Simulation summary

Crystal & Symmetry & Case & measured & Functional & Remark & Result \\
\hline
orthorhombic BaZn2As2 & - & V_As center, Wyckoff 4c, x = 0.35, y = 0.25, z = 0.04, in the chemical potential limit that most favors the defect & - & r²SCAN with HSE06 band edges & further charges may be stable & formation energy at the VBM for charge state +3 2.02 eV; formation energy at the VBM for charge state +2 1.67 eV; formation energy at the VBM for charge state +1 1.48 eV; formation energy at the VBM for charge state -1 2.65 eV; formation energy at the VBM for charge state -2 3.27 eV; formation energy at the VBM for charge state -3 4.18 eV \\
RaSnTeO6 & P312 & - & - & r²SCAN & - & formation energy per atom -1.92 eV per atom \\
LaNb2Al4 & I4/mmm & - & - & r²SCAN & - & lanthanum 5d occupation number per atom 2.4; centroid of the occupied La 5d PDOS (EF = 0) -2.15 eV; lanthanum 4f occupation number per atom 0.1; centroid of the occupied La 4f PDOS (EF = 0) -1.51 eV; niobium 4d occupation number per atom 4.4; centroid of the occupied Nb 4d PDOS (EF = 0) -1.68 eV \\
Hf2Ti2Al3 & Cmmm & neutral V_Hf center, 28-atom supercell, referenced to the pure elements & - & PET-OMat-S (machine-learned potential) & - & formation energy 3.36 eV \\
In6P5As & Pm & neutral V_P center (site 5 of 5), 24-atom supercell, referenced to the pure elements & - & HSE & doubtful: it includes the strain energy of another functional's geometry & formation energy 2.82 eV \\
Fe14ZnAl & P4/mmm & - & - & r²SCAN & - & spontaneous magnetization 2.20 T; spin polarisation P(EF) -46 % \\
NbAtCl3 & Immm & - & - & HSE & - & calculated min. direct gap 1.98 eV; calculated E_gap with SO coupling 1.89 eV; calculated direct gap Eg,dir with spin-orbit coupling included 1.92 eV \\
Ti5MoAl2C4 & P-3m1 & - & - & HISS & - & calculated band gap Eg 0.00 eV \\
Cr5Ta3N4 & P4mm & - & - & r²SCAN & - & plasma frequency 4.21 eV; Fermi velocity vF (rms) 5.46 ×10⁵ m/s; electrical resistivity times electron MFP 16.4 ×10⁻¹⁶ Ω m²; minimum plasma frequency 0.35 eV; Drude plasma energy (maximum over directions) 5.15 eV; product of resistivity and electron mean free path along the most favourable axis 11.0 ×10⁻¹⁶ Ω m² \\
BaFeSi4O10 & P21212 & - & - & r²SCAN+U shifted to the HSE06 gap & - & absorption threshold for vertical transitions at α = 1 μm⁻¹ 4.94 eV; calculated onset energy in excess of the band gap Eg 0.83 eV; absorption threshold for vertical transitions at α = 10 μm⁻¹ 6.74 eV; direct contribution to the absorption coefficient at 589 nm 0.00 per μm; photovoltaic efficiency limit of a 0.5 μm film from direct optical transitions 0.0 % \\
CaAg2CuF6 & P21/c & - & - & r²SCAN+U & - & ΔE_hull 48 meV per atom; crystallographic density Dx 5.23 g/cm^3 \\
I4/mcm Zr2Si(001) on Fm-3m GeTe(100) & - & - & - & r²SCAN+rVV10 with HSE06 band edges & this method failed a lab check: a barrier's change between two metals on one substrate & ΦBn 0.287 eV; ΦBp -0.00536 eV \\
Ba5SiBi2 & Pnma & - & - & r²SCAN+rVV10 & - & barium 5p occupation number per atom 6.0; normalized first moment of the occupied Ba 5p projected density of states about the VBM -13.68 eV; silicon 3p occupation number per atom 4.3; normalized first moment of the occupied Si 3p projected density of states about the VBM -0.51 eV; bismuth 6s occupation number per atom 1.8; normalized first moment of the occupied Bi 6s projected density of states about the VBM -9.57 eV \\
C8H8BrNOTe & C2/c & - & - & r²SCAN+rVV10 & - & ΔE_hull 320 meV per atom; cohesive energy Ec 4.65 eV per atom; crystallographic density Dx 2.44 g/cm^3; formation energy with SOC -0.051 eV per atom \\
Te2SO7 & Pmn21 & H_i center & - & HSE & The perfect crystal gains by a distortion that a defect or a carrier set off in another calculation, so it is probably unstable at 0 K, and these numbers are for the undistorted form & charge-state transition level (1+/1−) referenced to the VBM 3.06 eV; charge-state transition level (1+/1−) under the CBM 1.39 eV \\
Hf(CN2)2 & Pn-3m & - & - & HSE & - & calculated band gap Eg 4.10 eV \\
Sb2TeSe2 & R-3m & - & - & HSE06 + spin-orbit coupling & - & intrinsic carrier concentration at 300 K 2.2e+14 cm⁻³; intrinsic carrier concentration at 600 K 1.7e+17 cm⁻³; intrinsic carrier concentration at 900 K 2.6e+18 cm⁻³ \\
KPuF6 & P-31c & - & - & r²SCAN & - & ΔE_hull 0.0 meV per atom; cohesive energy Ec 4.55 eV per atom; crystallographic density Dx 4.15 g/cm^3; formation energy with SOC -3.430 eV per atom \\
CaGa2S4 & Fddd & absolute temperature 600 K & - & r²SCAN & - & Λ_median of heat-carrying phonons 18 nm; median speed of heat-carrying phonons 2.8 km/s; κ-weighted median phonon relaxation time 5.5 ps \\
CsK(H6TeO6)(SO4) & P21/c & - & - & r²SCAN & - & pressure coefficient of the band gap dE_g/dP 150 meV/GPa; calculated volume deformation potential of the band gap aV -4.29 eV; calculated volume deformation potential of the minimum direct band gap -4.36 eV; bulk modulus 28.5 GPa \\
SrPbNdCoTi2O9 & P3c1 & - & - & r²SCAN+rVV10 & - & modulus of rigidity 91 GPa; Young modulus 237 GPa \\
AuGa–O-terminated diamond(111) interface & - & - & - & r²SCAN with HSE06 band edges & this method failed its lab check & ΦBn 4.17 eV; ΦBp 1.13 eV \\
ordered Ba1.5Sr1.5SbN & P63/mmc & V_N center & - & HSE & further charges may be stable & charge-state transition level (3+/2+) referenced to the VBM 0.01 eV; charge-state transition level (3+/2+) under the CBM 1.34 eV; charge-state transition level (2+/1+) referenced to the VBM 1.00 eV; charge-state transition level (2+/1+) under the CBM 0.34 eV \\
KInGe2O6 & C2/c & - & - & r²SCAN & - & potassium 3p occupation number per atom 6.0; normalized first moment of the occupied K 3p projected density of states about the VBM -10.49 eV; indium 5s occupation number per atom 0.5; normalized first moment of the occupied In 5s projected density of states about the VBM -4.97 eV; indium 5p occupation number per atom 0.7; normalized first moment of the occupied In 5p projected density of states about the VBM -3.09 eV \\
Cs2TiCl6 & Fm-3m & - & - & r²SCAN+rVV10 shifted to the HSE06 gap & - & absorption threshold for vertical transitions at α = 10 μm⁻¹ 3.88 eV; direct contribution to the absorption coefficient at 589 nm 0.00 per μm; photovoltaic efficiency limit of a 0.5 μm film from direct optical transitions 0.5 % \\
CsBr3 & Pnma & - & - & r²SCAN & - & energy separation to the next conduction band at the CBM 0.00 eV; closest approach in energy of the top valence band to the next lower band around the VBM 0.00 eV; hole effective mass in the lightest direction 1.75 m0; mh* along the heaviest direction 30.92 m0; energy separation between the VBM and the opposite-spin valence band edge 0.00 eV; splitting between the top two valence bands at the VBM 0.00 eV \\
ordered Si0.5Sn0.5 & R-3m & - & - & HSE & - & volume per atom 26.9 Å3/atom \\
N-Nb2O5 & C2/m & ε_biax = -3.6% in the (001) plane & unstrained Nb2O5 (C2/c): volume = 11.91 Å³/atom (diffraction) & optB88-vdW & - & volume per atom 13.4 Å3/atom \\
GeSb4S7 & P21/m & - & - & r²SCAN+rVV10 & - & germanium 4s occupation number per atom 1.9; normalized first moment of the occupied Ge 4s projected density of states about the VBM -6.27 eV; germanium 4p occupation number per atom 1.9; antimony 5s occupation number per atom 1.9; normalized first moment of the occupied Sb 5s projected density of states about the VBM -8.28 eV; antimony 5p occupation number per atom 2.4 \\
Ga3S7 & Pc & - & - & r²SCAN+rVV10 & - & volume per atom 23.1 Å3/atom \\
Ag2GeS3 & Cmc21 & Cl_S center, Wyckoff position 8b at (0.16, 0.2, 0.39) & - & r²SCAN with HSE06 band edges & further charges may be stable & 300 K emission peak width (FWHM) for capture of a VBM hole by the -1 charge state 0.39 eV \\
ZrSnSi2CGe3 & Cm & - & - & GGA-PBEsol & - & N(E) within ~0.2 eV of EF 0.257 states/eV per atom; isotropic shear modulus μ (Hill approximation) 39.06 GPa; polycrystalline Young's modulus (Hill) 100.9 GPa; Poisson's ratio (Hill) 0.292; polycrystalline longitudinal elastic wave velocity vl 5.045 km/s; transverse elastic wave velocity in the polycrystal 2.736 km/s \\